DFT results

Q: What does a learned potential, at 300 K with vibrations, on a structure that the potential relaxed and DFT didn't give for tetragonal TlInSe2 (space group I4/mcm)?
A: The V(300 K) from an ML potential including phonons is 27.64 Å3/atom.
As measured, it has a volume of 27.90 Å³/atom (diffraction).